First-principles data

## triclinic O11Sc2Si4 (P-1, no. 2)
TASK results
calculated smallest direct gap: 5.650 eV

## hexagonal BN (P-6m2, no. 187), uniaxial [1-100] strain of -4.5%
r2SCANh results
calculated smallest direct gap: 5.865 eV
expt.: BN (hexagonal layered, P63/mmc): smallest direct gap 6.36 eV (film, 300 K, photocurrent excitation spectroscopy)

## rhombohedral S7SeSn3Zr (R3m, no. 160)
ωB97X results
calculated smallest direct gap: 5.891 eV

## orthorhombic BiF6NS2 (Cmmm, no. 65)
HSE06+D3 results
calculated smallest direct gap: 3.063 eV

## monoclinic InRb2SbTe4 (P2/m, no. 10), constrained to the Rb2YSbTe4 lattice
DFT-HSE06 results
calculated smallest direct gap: 1.364 eV

## BaMg2P2O8 (P-3), on the lattice of SrMg2P2O8
DD-r2SCANH results
calculated smallest direct gap: 9.161 eV

## CaPbMo2O8 (I-4)
BEEF-vdW results
calculated smallest direct gap: 3.253 eV

## Rb2MgHF3, (100) film, about 10 Å thick ({100} on the underlying tetragonal axes), with Tl for the outermost Rb
HSEsol results
calculated smallest direct gap: 3.593 eV

## tetragonal PtS
DFT-HSE06 results
calculated smallest direct gap: 1.764 eV
expt.: band gap 0.64 eV (thermal gap)

## orthorhombic CO3Pb (Pmmn, no. 59), at a pressure of 8 GPa
DFT-HSE06 results
calculated smallest direct gap: 5.458 eV
expt.: CO3Pb (Pnma) at ambient pressure: band gap 4.4 eV

## rhombohedral S2SnSr (R-3m, no. 166)
DD-r2SCANH results
calculated smallest direct gap: 2.132 eV

## Ga3Al5P7As (R3m)
DFT-HSE06 results
calculated smallest direct gap: 2.650 eV